When HfZrCo2Sb2 [Pm] is calculated with r2SCAN, the modulus of rigidity is 88.6 GPa, the Young's modulus (Y) is 222 GPa, the Poisson ratio is 0.25, the density is 9.48 g/cc, the inverse volume compressibility is 149 GPa and the universal anisotropy index (5G_V/G_R + K_V/K_R − 6) is 0.16.
We ran r²SCAN+rVV10 on orthorhombic Bi2SeS2 [Immm] and found that its stiffness matrix element C11 is 86.6 GPa, its stiffness matrix element C12 is 26.6 GPa, its stiffness matrix element C13 is 21.6 GPa, its stiffness matrix element C22 is 136 GPa, its stiffness matrix element C23 is 31.3 GPa and its stiffness matrix element C33 is 40.6 GPa.
When monoclinic TlK2RbI4 [P2/m] is calculated with r²SCAN+rVV10, the volume is 44 Å³ per atom.
We ran HSE06 on F on O's site in Ba3ZnNb2O9 [P-3m1] (site 6i at 0.17 0.83 0.68) (remark: further charges may be stable) and found that its E(+1/0) - E_VBM is 4.04 eV and its E_CBM - E(+1/0) is 0.31 eV.
We ran r²SCAN+U on monoclinic CrGaInF6 [C2] and found that its bulk modulus K is 33 GPa.
When a vacancy on the selenium sublattice (V_Se) in trigonal ordered MgSe0.5S0.5 [P3m1] is calculated with HSE06, the E(+2/+1) - E_VBM is 2.03 eV, the E_CBM - E(+2/+1) is 1.82 eV, the E(+1/0) - E_VBM is 2.13 eV and the E_CBM - E(+1/0) is 1.72 eV.
We ran r²SCAN+rVV10 on orthorhombic Al2CaSe4 [Cccm] and found that its volume is 25 Å³ per atom.
When a (010)-oriented surface of monoclinic TaSrF7 [P21/m] (7.2 Å film) is calculated with MS-PBEl, the surface electron affinity (EA) is 3.2 eV.
We ran HSE06 + spin-orbit coupling on electrons in MgZn3O4 [Cm] and found that its Seebeck coefficient α for a doping density of 1e+18/cm³ at 600 K is -422 μV/K, its Seebeck coefficient α for a doping density of 1e+19/cm³ at 600 K is -230 μV/K and its Seebeck coefficient α for a doping density of 1e+20/cm³ at 600 K is -80 μV/K.
When CuAuO2 [R-3m] is calculated with r2SCAN (remark: the magnetic order is undecided), the total magnetic moment per atom is 0.0 μ_B/atom.
When monoclinic AuPt3Pd4 [C2/m] is calculated with r2SCAN, the unsigned on-site spin magnetic moment (Pd, w/ SOC) is 0.00 μ_B, the unsigned on-site spin magnetic moment (Pt, w/ SOC) is 0.00 μ_B and the net spin moment μ_S from a spin-orbit calculation is 0.00 μB per formula unit.
We ran r²SCAN+rVV10 on Fm-3m yttrium monoselenide (100) on an I-42d CuPN2(101) substrate (remark: this method failed a lab check: work of separation) and found that its W_sep is 2.43 J/m2.
We ran r²SCAN+rVV10 on PdS2 on HfS2 and found that its interlayer binding energy per unit area is 14.4 meV/Å^2, its d_int is 3.24 Å and its interfacial dipole is -0.0764 eV.
When trigonal WPdBaO6 [P312] is calculated with r2SCAN, the principal EFG component V_zz at the O site is 9.44 ×10²¹ V/m², the η of the EFG at O is 0.22, the modulus of the oxygen nuclear quadrupole coupling e²Qq/h is 5.85 MHz and the maximum oxygen nuclear quadrupole resonance (NQR) frequency is 1.74 MHz.
We ran r2SCAN on MoB3 [R-3m] and found that its density is 5.83 g/cc, its energy relative to competing phases is 2 meV/atom, its cohesive energy is 6.39 eV/atom and its N(E_F) is 0.11 per eV per atom.
When monoclinic GeO2 [C2/m] is calculated with PBEsol, the volume is 10 Å³ per atom. When GeO2 (P42/mnm) is measured, the volume is 9.26 Å³/atom (diffraction).
We ran r2SCAN on monoclinic AcLiTeO5 [C2/c] and found that its energy above the hull (EAH) is 0.0 meV/atom, its cohesive energy is 4.97 eV/atom, its density is 6.88 g/cc and its heat of formation with spin-orbit effects included is -2.265 eV/atom.
We ran r²SCAN+rVV10 on monoclinic KHBr [C2/m] and found that its modulus of the hydrogen nuclear quadrupole coupling e²Qq/h is 0.212 MHz, its maximum hydrogen nuclear quadrupole resonance (NQR) frequency is 0.161 MHz, its principal EFG component V_zz at the Br site is -0.63 ×10²¹ V/m², its η of the EFG at Br is 0.05, its modulus of the bromine nuclear quadrupole coupling e²Qq/h is 4.67 MHz and its maximum bromine nuclear quadrupole resonance (NQR) frequency is 2.33 MHz.
We ran r2SCAN on a (110)-oriented surface of NaCl-type DyP (DyP-terminated, with DyP beneath) and found that its work function Φ is 3.9 eV.
When trigonal AlFe8Nb2Ta [P3m1] is calculated with r2SCAN, the local magnetic moment on Ta is -0.38 μ_B and the local magnetic moment on Al is -0.11 μ_B.
We ran TPSS on tetragonal SnMgCs2Te4 [I-42m] and found that its volume is 41 Å³ per atom.
When a (001)-oriented surface of monoclinic KNbO2(SeO4)·H2O [P21/c] is calculated with r2SCAN, the specific surface energy is 0.4 J/m2.
We ran HSE06 on a random solid solution of InP1−xSbx (x = 0.378) [F-43m] and found that its calculated fundamental gap including spin–orbit effects is 0.58 eV, its calculated bowing parameter b of the energy gap is 1.32 eV and its band gap bowing with SOC is 1.41 eV.
When trigonal Sn3TiS8 [P3m1] (-2% uniaxial strain along [1-100]) is calculated with r²SCAN+D3(BJ), the ΔE vs. the undeformed cell is 3.798 meV/atom and the axial stress under uniaxial loading (tensile positive) is -2.704 GPa.
We ran r²SCAN shifted to the HSE06 gap on orthorhombic PuInNa2F8 [Pmmm] and found that its calculated energy difference ΔE (absorption onset minus band gap) is 2.45 eV, its threshold energy for direct absorption of 10 per micrometer is 5.56 eV, its absorption coefficient at 589 nm from direct transitions is 0.00 per μm and its ideal solar conversion efficiency of a 0.5 micron thick PV cell without phonon-assisted absorption is 3.6 %.
When monoclinic Sn2BaO3 [C2/c] is calculated with HSE06 + spin-orbit coupling, the electrical conductivity per relaxation time σ/τ of the undoped material in its most conductive direction at 900 K is 0.00036 ×10¹⁸ per Ω m s, the undoped electrical conductivity normalised by relaxation time τ (second principal axis, 900 K) is 0.00032 ×10¹⁸ per Ω m s and the intrinsic conductivity per relaxation time σ/τ at 900 K along the least conductive axis is 0.00025 ×10¹⁸ per Ω m s.
We ran r²SCAN + spin-orbit coupling on Ge7Si9 [Pm] (remark: The undoped crystal's own electrons and holes change the coefficient by 10 μV/K or more up to 10¹⁸ per cm³ at 600 K and up to 10¹⁹ at 900 K, and the second set's often at heavier doping and lower temperature too. Those values hang on the gap, and on giving electrons and holes the same relaxation time. r2SCAN usually makes a gap too narrow. HSE06 gives these bands a gap of 0.95 eV) and found that its electrical conductivity per relaxation time σ/τ of the undoped material in its most conductive direction at 300 K is 1.5e-05 ×10¹⁸ per Ω m s, its electrical conductivity per relaxation time σ/τ of the undoped material in its most conductive direction at 600 K is 0.019 ×10¹⁸ per Ω m s, its electrical conductivity per relaxation time σ/τ of the undoped material in its most conductive direction at 900 K is 0.29 ×10¹⁸ per Ω m s, its undoped electrical conductivity normalised by relaxation time τ (second principal axis, 300 K) is 1.2e-05 ×10¹⁸ per Ω m s, its undoped electrical conductivity normalised by relaxation time τ (second principal axis, 600 K) is 0.017 ×10¹⁸ per Ω m s and its undoped electrical conductivity normalised by relaxation time τ (second principal axis, 900 K) is 0.25 ×10¹⁸ per Ω m s.
We ran r2SCAN on a dilute Fe impurity in monoclinic MoHf5N6 [C2/m] and found that its iron heat of solution is -0.23 eV, its dissolution energy of iron at saturation is -0.23 eV and its volume change per Fe solute atom is -2.2 Å^3.
When tetragonal Sc8La [I4/mmm] is calculated with r2SCAN, the DOS at E_F is 1.16 per eV per atom.
When Sc5Ga2Bi [I4/mcm] is calculated with r2SCAN, the DOS at E_F is 0.85 per eV per atom.
When a random solid solution of LaTixGa1−xO3 (x = 0.25) [Pnma] is calculated with r²SCAN+U, the mean Ti–O NN distance is 2.03 Å and the mean Ga–O NN distance is 1.99 Å.
We ran HSE06 on monoclinic ZnSnSe2 [Cm] and found that its density is 4.968 g/cc, its mean nearest-neighbour distance is 2.525 Å, its a-axis length is 13.34 Å, its cell parameter along the b axis is 4.068 Å, its cell length c is 8.897 Å and its interaxial angle β in the conventional cell is 108.8 deg.